Crystal	Space group	Functional	Result	experiment
chalcopyrite CdGeAs2	-	vdW-DF2	c33 55.6 GPa; c44 29.6 GPa; c66 27.4 GPa	C33 83.4 GPa (chalcopyrite, single crystal, 290 K, ultrasonic wave velocity), C44 43.2 GPa (single crystal), C66 42.3 GPa (single crystal)
CsKNaP (cesium potassium sodium phosphide)	P-3m1	PBEsol	c33 6.49 GPa; c44 9.79 GPa; Poisson's ratio (Hill) 0.214; isotropic aggregate V_P 2.681 km/s; speed of sound (shear waves, polycrystal) 1.618 km/s; Debye temperature from elastic wave velocities 164.6 K	-
Zn3V2O8 (zinc vanadium oxide)	R-3m	HISS	c33 260.2 GPa; c44 56.35 GPa; frequency of the highest optical mode at Γ in the computed cell 934.3 1/cm; Poisson's ratio (Hill) 0.327; isotropic aggregate V_P 6.579 km/s; speed of sound (shear waves, polycrystal) 3.333 km/s	-
FrKNaP (francium potassium sodium phosphide)	P-3m1	HSE06	c33 2.51 GPa; c44 1.46 GPa	-
Ag8Ge (silver germanide)	I4/mmm	PBEsol	c33 138.1 GPa; c44 47.46 GPa; frequency of the highest optical mode at Γ in the computed cell 153.6 1/cm; Poisson's ratio (Hill) 0.380; isotropic aggregate V_P 3.868 km/s; speed of sound (shear waves, polycrystal) 1.701 km/s	-
B2 RuAl	-	MS2	c33 346 GPa; c44 135 GPa; c66 135 GPa	-
Cu-Ag compound CuAg	P6/mmm	SOGGA	c33 179.1 GPa; c44 24.50 GPa; Poisson's ratio (Hill) 0.358; isotropic aggregate V_P 4.199 km/s; speed of sound (shear waves, polycrystal) 1.977 km/s; Debye temperature from elastic wave velocities 263.3 K	-
B2 TiCo	Pm-3m	B3LYP	c33 264 GPa; c44 97.4 GPa; c66 97.4 GPa	C44 68 GPa (rectangular parallelepiped resonance)